Formula; Space group; Theory; Bulk modulus B_0 [GPa]; experimental value
orthorhombic Fe4O5; Cmcm; r2SCAN+D3; 208; bulk modulus 188 GPa (high-pressure Fe4O5, powder, 300 K, synchrotron XRD in diamond-anvil cell)
CuCoSnS4; Imma; PBEsol; 99; -